Calculated properties

ScTc2 in Fd-3m
functional: r2SCAN
volume: 16.8 A^3/atom

K2NiF4-type Rb2MgF4, +2% uniaxial strain along [100]
functional: r²SCAN+D3(BJ)
volume: 16.0 A^3/atom

Mg6Pd3Ga in Cmc21
functional: r2SCAN
volume: 17.9 A^3/atom

Ga4AlP3Sb2 in Imm2
functional: PET-MAD-S 1.6 (machine-learned potential)
volume: 23.5 A^3/atom

KLiZn3O4 in Cm
functional: PBEsol
volume: 12.3 A^3/atom

Ba2Rh3Ge in R-3m
functional: r2SCAN
volume: 20.4 A^3/atom

TiPt1.5Ir1.5 in Pm-3m, statistically disordered mixed crystal
functional: r2SCAN
volume: 14.6 A^3/atom

Gd2AlGe2 in C2/c
functional: r2SCAN
volume: 21.7 A^3/atom
expt.: volume = 21.62 Å³/atom (diffraction)

CuNb2Sb3 in P-4m2
functional: PBEsol
volume: 19.3 A^3/atom

ErCo9Si2 in I41/amd
functional: r2SCAN
volume: 12.1 A^3/atom

SiP2N4S in P21
functional: r²SCAN+rVV10
volume: 13.0 A^3/atom

CoNi4 in I4/m
functional: LDA
volume: 10.0 A^3/atom